Computed values

When YZr2Cu6 (space group P6/mmm, #191) is calculated with r2SCAN, the unscreened Drude plasma energy is 4.22 eV, the lowest plasmon excitation energy is 13.51 eV, the plasmonic quality factor −ε_1/ε_2 at 633 nm is 1.0, the solar-weighted absorptance of an optically thick sample is 34 %, the visible transmittance T_vis at a film thickness of 10 nm is 32 % and the width of the hyperbolic region is 0.00 eV.
When RbSc(SeO3)2 (space group P6_3mc, #186) (based on the r2SCAN crystal structure) is calculated with DD-RSH-CAM with spin-orbit coupling, the calculated band gap E_g is 8.1 eV. Experimentally, it has an optical gap of 4.9 eV (298 K, UV-vis diffuse reflectance).
When Ba2AuScO4 (space group P4/mmm, #123) is calculated with r2SCAN+SOC, the r2SCAN E_g w/ SOC is 2.07 eV.
When Ca2SnTe3 (space group Immm, #71) is calculated with r2SCAN+SOC (remark: The undoped crystal's own electrons and holes change the coefficient by 10 μV/K or more up to 10¹⁸ per cm³ at 900 K, and the second set's often at heavier doping and lower temperature too. Those values hang on the gap, and on giving electrons and holes the same relaxation time. r2SCAN usually makes a gap too narrow. HSE06 gives these bands a gap of 1.51 eV), the ratio of a-axis electrical conductivity to relaxation time at 600 K without doping is 9.7e-06 ×10¹⁸ per Ω m s, the ratio of a-axis electrical conductivity to relaxation time at 900 K without doping is 0.00092 ×10¹⁸ per Ω m s, the intrinsic σ/τ along b at 600 K is 0.00044 ×10¹⁸ per Ω m s, the intrinsic σ/τ along b at 900 K is 0.047 ×10¹⁸ per Ω m s, the relaxation-time-normalized electrical conductivity of the undoped crystal parallel to the c axis at 600 K is 7.7e-06 ×10¹⁸ per Ω m s and the relaxation-time-normalized electrical conductivity of the undoped crystal parallel to the c axis at 900 K is 0.00072 ×10¹⁸ per Ω m s.
When Mo2RhCo (space group Pmmm, #47) (uniaxial [001] strain of +3.6%) is calculated with HSE06, the min. optical phonon freq. at Γ (imag. as negative) is 139.8 cm⁻¹.
When Cu3P11 (space group Cm, #8) is calculated with r2SCAN, the elastic stiffness C46 is -6.3 GPa.
We ran HSE06+BSE on ZrO2 (space group P42/nmc) (+1.5% shear strain between [100] and [001]) and found that its BSE refractive index at 589 nm is 2.336. Experimentally, ZrO2 (tetragonal, P42/nmc) has a refractive index of 2.05 (film, visible region, approximate).
When a vacancy on the In sublattice in ordered In1.5Ga0.5O3 (space group Ia-3, #206) is calculated with r2SCAN with HSE06 band edges, the unpaired-spin count for q = +3 is 0.00, the unpaired-spin count for q = +2 is 1, the unpaired-spin count for q = +1 is 0.00, the unpaired-spin count for q = 0 is 1, the unpaired-spin count for q = -1 is 0.00 and the unpaired-spin count for q = -2 is 1.